Simulation summary

SiH in P-3m1 (-3% biaxial strain in (0001), no Poisson relaxation) was studied in PET-MAD-S 1.6+D3(BJ) (machine-learned potential), where its lowest optical phonon frequency at Γ (imaginary shown as negative) equals 416.6 cm-1. LiAc₂O₂(PO₄) in P2/c was studied in r2SCAN+rVV10, where its formation energy per atom equals -3.24 eV/atom. Li₄RhH₄ in I4/m was studied in isotropic Eliashberg theory in r2SCAN, where its r2SCAN-based critical temperature within the isotropic Migdal–Eliashberg formalism equals 0.0 K. VMnBe4 in F-43m was studied in PBE, where its magnetic moment per atom equals 0.00 μ_B/atom. Within PBEsol, TaNbC₂ in P4/mmm (remark: without LO-TO splitting) is found to have a highest optical phonon frequency at Γ of 611 cm-1. Mg2CuZnO4 in P4mm was studied in PBE, where its mean density of states in a window of roughly ±0.2 eV centred on E_F equals 0.205 states/eV per atom, its spin polarisation in the vicinity of the Fermi level equals -47.22 % and its max. atomic spin moment m_s equals 0.477 μB. GaSe:Mg (N_Mg = 10^17.5 cm⁻³, T_growth = 700 °C, anion share = 1) was studied in VASP (PBEsol with hybrid band edges), where its log₁₀ of the free-hole density n_h in cm⁻³ equals 15.16 and its log10 of the solubility limit in cm⁻³ equals 16.32. GdRu₂Si₂ in I4/mmm was studied in r2SCAN, where its crystallographic density D_x equals 8.25 g/cm3, its energy relative to competing phases equals -170 meV per atom, its E_coh per atom equals 6.13 eV/atom and its DOS at the Fermi level equals 0.46 per eV per atom. Experiment gives HfH2 (I4/mmm) a volume of 8.77 Å³/atom (diffraction). epsilon-HfH2 in I4/mmm was studied in r2SCAN, where its mean atomic volume equals 8.6 Å^3/atom. Within RPBE, kotulskite (PdTe) ((0001) in-plane biaxial strain of +1.5%) is found to have a mean density of states in a window of roughly ±0.2 eV centred on E_F of 0.500 states/eV per atom and an average electron speed at the Fermi level of 6.052 10⁵ m/s. Within r2SCAN, Cs₃Fe₄(PO₄)₄ in Pm is found to have a formation energy per atom of -2.16 eV/atom. Experiment gives RbSbBrF3 (P-1) a density of 4.23 g/cm³ (triclinic, single crystal, measured density). RbSbBrF3 in P-1 was studied in r2SCAN, where its crystallographic density D_x equals 4.23 g/cm3, its energy relative to competing phases equals -13 meV per atom and its E_coh per atom equals 3.58 eV/atom. Measurements on Ti (P63/mmc) at ambient pressure find a plasma energy of 2.52 eV (Drude fit by eye to infrared optical constants). Within RPBE, α-Ti (at a pressure of 12 GPa) is found to have a mean density of states in a window of roughly ±0.2 eV centred on E_F of 1.013 states/eV per atom, a free-carrier plasma energy averaged over all directions of 4.033 eV, an ω_p (basal plane) of 3.972 eV, a c-axis Drude plasma frequency of 4.154 eV, a ρ_0λ averaged over transport directions of 11.19 10⁻¹⁶ Ω m² and an in-plane ρλ product of 12.33 10⁻¹⁶ Ω m². LiScZrO₄ in P2/c was studied in r2SCAN, where its magnetic moment per atom equals 0.00 μ_B/atom. K₂B₁₂H₁₂ in Fm-3 was studied in r2SCAN, where its magnetic moment per atom equals 0.00 μ_B/atom. KOsO₄ in I4₁/a was studied in r2SCAN, where its magnetic moment per atom equals 0.00 μ_B/atom. Within PBEsol, WGeC₂ in P3m1 is found to have a lowest optical phonon frequency at Γ (imaginary shown as negative) of 102.0 cm-1. Within r2SCAN+rVV10, Ag2MgI4 in I-42m is found to have a crystallographic density D_x of 4.88 g/cm3, an energy relative to competing phases of 40 meV per atom and an E_coh per atom of 2.63 eV/atom. Experimentally, KZnF3 (Pm-3m) at ambient pressure has a C11 of 134.5 GPa, a C12 of 52.7 GPa and a C44 of 38.1 GPa. Experimentally, KZnF3 (cubic perovskite, Pm-3m) at ambient pressure has a shear modulus of 39.2 GPa (295 K, Hill average of measured single-crystal elastic constants, ultrasonic pulse). perovskite KZnF₃ (at a pressure of 12 GPa) was studied in PBEsol, where its polycrystalline shear modulus in the Voigt-Reuss-Hill approximation equals 48.92 GPa, its polycrystalline Young's modulus (Hill) equals 130.9 GPa, its c11 equals 232.3 GPa, its c12 equals 85.43 GPa and its c44 equals 37.06 GPa. In the lab, unstrained ZnO (zinc blende, F-43m) shows a band gap of 3.27 eV. ZnO in F-43m (-2% [001] uniaxial strain) was studied in PBE0@PBE, where its calculated minimum direct energy gap equals 3.136 eV. Cs₂HgTe₄ in I-42d was studied in r2SCAN+rVV10, where its formation energy per atom equals -0.66 eV/atom. Within r2SCAN+rVV10, TlAg₃Te₂ in P-1 is found to have a crystallographic density D_x of 8.24 g/cm3 and an E_coh per atom of 2.97 eV/atom. Experiment gives Pd5AlI2 (I4/mmm) a density of 8.405 g/cm³ (single crystal, X-ray density, X-ray diffraction). Pd₅AlI₂ in I4/mmm was studied in rev-vdW-DF2, where its crystallographic density D_x equals 8.32 g/cm3, its energy relative to competing phases equals 1 meV per atom and its DOS at the Fermi level equals 0.38 per eV per atom. Within PBEsol, K₂Pt in Fm-3m is found to have a B_0 of 17 GPa.